DFT results

Calculations on GdCuO2 (P63/mmc, no. 194) with PBEsol (remark: without LO-TO splitting) yield an ω_max(Γ) of 721 cm-1.
With r2SCAN, we obtain for GeO (P212121) a bandgap (r2SCAN, SOC not included) of 1.20 eV.
Calculations on LuRh2(110)/FeAs2(010) with r2SCAN+rVV10 yield a shortest film–substrate distance of 2.36 angstrom and an interface dipole potential step ΔV of -0.83 eV.
Calculations on SrHfSi3O9 (P-6c2) with r2SCAN (remark: signs depend on the cell's orientation) yield a d22 (SHG) of 0.30 pm/V.
Calculations on In-Zn-Ge-O glass (cation ratio In:Zn:Ge = 62:29:9) with r2SCAN+rVV10 (remark: a learned potential made the glass) yield a mass density ρm of 6.385 g/cm^3, a Young's modulus of elasticity of 103.863 GPa, an average coordination number of the cations of 5.143, a mean bond length of 2.091 angstrom and a formation energy relative to the pure elements of -1.723 eV/atom.
With HSE06 + spin-orbit coupling, we obtain for electron transport in Al8C3N4 (R-3m, no. 166) a thermopower S with 1e+18 carriers/cm³ at 300 K of -4 uV/K, a thermopower S with 1e+19 carriers/cm³ at 300 K of -4 uV/K, a thermopower S with 1e+20 carriers/cm³ at 300 K of -4 uV/K and a thermopower S with 1e+21 carriers/cm³ at 300 K of -11 uV/K.
Calculations on CuMnAsS4 (Imma, no. 74) with r2SCAN yield a stiffness coefficient c11 of 138 GPa, a stiffness coefficient c12 of 41.7 GPa, a stiffness coefficient c13 of 65.4 GPa, a stiffness coefficient c22 of 130 GPa, a stiffness coefficient c23 of 60.8 GPa and a stiffness coefficient c33 of 123 GPa.
Calculations on an Al atom occupying a Zn lattice site in ordered Cd0.5Zn0.5S (P-4m2, no. 115) with r2SCAN with HSE06 band edges (remark: further charges may be stable) yield a (0/1+) defect level above the top of the valence band of 2.51 eV and a (0/1+) defect level below the bottom of the conduction band of 0.03 eV.
Calculations on Y3CoTe (P21/m, no. 11) with PBEsol+DMFT yield a long-time d-shell moment in the paramagnet (maximum over sites) of 0.143 Bohr magnetons, a largest instantaneous d-shell magnetic moment of 1.443 Bohr magnetons and a quasiparticle mass enhancement factor m*/mb of 1.102.
Calculations on a film, in (110) orientation, of Ti5Ru3 (around 9 angstroms thick, outermost ruthenium swapped out for nickel) with HSE06 yield a density of states N(E) averaged over approximately EF ± 0.2 eV of 0.530 states/eV per atom.
With SCAN, we obtain for orthorhombic magnesium silicon nitride a calculated widest gap in the density of states around EF of 4.744 eV and a calculated HOMO-LUMO gap of 4.744 eV. Experiment gives it a band gap of 5.6 eV (wurtzite-type superstructure, orthorhombic, powder, X-ray absorption and emission spectroscopy).
Calculations on V4CoPt5 (Pmmm) with r2SCAN yield a number of electrons in occupied 3d states per V atom of 3.9, a band center ε_3d − EF of occupied V states of -1.99 eV, a number of electrons in occupied 3d states per Co atom of 7.7, a band center ε_3d − EF of occupied Co states of -2.40 eV, a number of electrons in occupied 5d states per Pt atom of 8.9 and a band center ε_5d − EF of occupied Pt states of -4.30 eV.
Calculations on Ca3RhSi3 (Cmcm) with r2SCAN yield an avg. Bader vol. (Ca) of 14.2 Å³, an avg. Bader vol. (Rh) of 26.9 Å³ and an avg. Bader vol. (Si) of 25.8 Å³.
With r2SCAN, we obtain for SrZnIn6 (P4/mmm, no. 123) an interband contribution to ε2 at 0.5 eV of 71, an interband contribution to ε2 at 0.75 eV of 48, an interband contribution to ε2 at 1 eV of 40, an interband contribution to ε2 at 1.25 eV of 28, an interband contribution to ε2 at 1.5 eV of 29 and an interband contribution to ε2 at 2 eV of 25.
Calculations on Si-Ca-O glass (cation ratio Si:Ca = 53:47) with r2SCAN (remark: a learned potential made the glass) yield a static dielectric constant ε0 of 8.787.
With r2SCAN+U and HSE06, we obtain for Li6CoO4 (P42/nmc) a maximum polar-mode LO frequency ωLO of 747 cm-1.
Calculations on KPdSn (C2/m) with r2SCAN yield a R(450 nm) of 48 %, a R(550 nm) of 52 %, a R(633 nm) of 52 % and a R(650 nm) of 52 %.
With r2SCAN, we obtain for ScCoPdIn (F-43m, no. 216) a ΔHf of -0.57 eV/atom.
Calculations on NiO (Fm-3m) with r2SCAN+U yield a μ0M of 0.00 T and an energetic preference for ferromagnetism over the lowest-lying alternative ordering of -110 meV per magnetic atom.
With r2SCAN, we obtain for Sc6PdP2S3 (C2/m, no. 12) a stiffness coefficient c46 of -10.2 GPa.
Calculations on Hf3MnRu2 (P4/mmm) with r2SCAN + spin-orbit coupling yield a m_orb(Mn) for M ∥ c of -0.014 Bohr magnetons and a m_orb(Ru) for M ∥ a of -0.003 Bohr magnetons.
With r2SCAN+rVV10, we obtain for K3Ag3HgCl8 (R-3m, no. 166) an average volume per atom of 26.2 Å^3/atom.
Calculations on a Mo atom occupying a Ru lattice site in RuCuAl (F-43m, no. 216) (6.25% Mo doping) with r2SCAN yield a unit cell dimension a of 5.638 angstrom, a mean dopant–neighbour distance over the 4 closest atoms of 2.418 angstrom and a volumetric strain based on volume per atom of 0.522 %.
With r2SCAN, we obtain for the crystalline AlW/a-HfO2 interface, with 7 O/nm² at the interface (remark: a learned potential made the glass; this method failed its lab check) a WF_eff of 3.876 eV.
With r2SCAN+rVV10, we obtain for Ti4CTe5 (C2/m, no. 12) an average volume per atom of 22.4 Å^3/atom.
Calculations on neutral Ta on the Mo site in TaNbMoP3 (Cm, no. 8) (36-atom supercell, referenced to the pure elements) with PET-OMat-S (machine-learned potential) yield a ΔEf of -0.61 eV.
With r2SCAN + spin-orbit coupling, we obtain for Cs3Ba4(CO3)3F5 (P63mc, no. 186) a spin splitting of the valence band of 0.00 meV and a conduction band spin-splitting energy of 0.00 meV.
Calculations on ordered Mg0.2Cd0.2Zn0.6Se (Imm2, no. 44) with HSE06 yield a calculated Eg of 2.25 eV.
Calculations on ordered TiPtS3Te0.5Se0.5 (P1, no. 1) with r2SCAN+D3(BJ) yield a ΔHf of -0.95 eV/atom.
With r2SCAN, we obtain for SrNiAl4Si2 (P4/mmm) a Re εr at 633 nm wavelength of 13 and an absorptive part ε2 of the complex permittivity for 633 nm light of 23.
With r2SCAN, we obtain for Sr2GaSbS5 (Cmc21, no. 36) a ⟨q_Bader⟩(Sr) of 1.56 e, a ⟨q_Bader⟩(Ga) of 1.27 e, a ⟨q_Bader⟩(Sb) of 1.28 e and a ⟨q_Bader⟩(S) of -1.13 e.
Calculations on Ag2Au2In (C2/c, no. 15) with r2SCAN yield a net magnetization of 0.00 μB per atom.